Formula; Symmetry; Case; Theory; Remark; Result; measured
Na4Pt3; P4/mmm; -; DFT-r2SCAN; -; average volume per atom 19.9 Å^3/atom; -
BSb; F-43m; -; GW (G0W0@PBE); -; calculated minimum direct energy gap 3.283 eV; -
NaNbN2; R-3m, rhombohedral; -; PET-OMat-S+D3(BJ) (machine-learned potential); -; average volume per atom 11.8 Å^3/atom; -
cuprite (red copper oxide); -; ε_biax = -0.5% in the (001) plane; DFT-PBEsol; -; average electron effective mass 0.94 m0; unstrained Cu2O (Pn-3m): electron mass = 0.98 m_e
TiNb2Ru3; P4/mmm; -; DFT-PBEsol; -; "density of electronic states g(E) within roughly 0.2 eV on either side of the Fermi level 0.939 states/eV per atom; Voigt–Reuss–Hill shear modulus 76.65 GPa; Young's modulus (Voigt–Reuss–Hill average) 208.5 GPa; second-order elastic constant C11 358.8 GPa; second-order elastic constant C12 172.6 GPa; second-order elastic constant C13 211.9 GPa"; -
Al2PAs; P3m1, trigonal; (11-20) slab, film thickness 7.9 Å; DFT-PBE; -; calculated minimum direct energy gap 1.817 eV; -
Li5Sn6; Immm; -; r²SCAN+rVV10; -; "ρ 5.45 g/cm3; E_hull (compound itself excluded from the hull) 27 meV per atom; cohesive energy E_c 2.91 eV atom⁻¹; density of states at the Fermi energy 0.34 per eV per atom"; -
Lu(OH)2Cl; P21/m; -; G0W0@r²SCAN, before the exciton; -; calculated G0W0 band gap without excitonic effects 7.80 eV; -
zirconium silicon telluride (ZrSiTe); P4/nmm, tetragonal; (001) slab; DFT-PBE; -; vacuum work function 4.72 eV; -
copper (Cu); Fm-3m, cubic; ε_biax = -0.75% in the (001) plane; DFT-PBEsol; -; "phonon resistivity ρ_ph perpendicular to c at room temperature 1.645 μΩ·cm; c-axis electron-phonon resistivity at room temperature 1.640 μΩ·cm; electron-phonon interaction constant lambda 0.117; electron mean free path at room temperature 40.88 nm"; "unstrained Cu (Fm-3m): resistivity = 1.67 μΩ cm (293 K, bulk), electron–phonon coupling constant = 0.08 (femtosecond pump-probe reflectivity); unstrained Cu (fcc, Fm-3m): resistivity = 1.7 μΩ cm (293 K)"
BaCaSn2O6; Pmc2_1, orthorhombic; -; DFT-HSE06; -; calculated bandgap energy 3.40 eV; -
Sr3Cr10O16; Cmm2, orthorhombic; -; r²SCAN+U; -; average volume per atom 12.3 Å^3/atom; -
AgTlI2; I4/mcm; -; DFT (LDA); -; average volume per atom 30.7 Å^3/atom; volume = 33.30 Å³/atom (diffraction)
Na2ZnO2; P2_1/c, monoclinic; -; DFT-r2SCAN; -; calculated smallest valence-to-conduction band separation at the same k-point 1.81 eV; -
YCd; Pm-3m, cubic; -; DFT-PBEsol; without LO-TO splitting; ω_max(Γ) 129 cm-1; -
InTe; Fm-3m; -; DFT-PBEsol; without LO-TO splitting; ω_max(Γ) 90 cm-1; -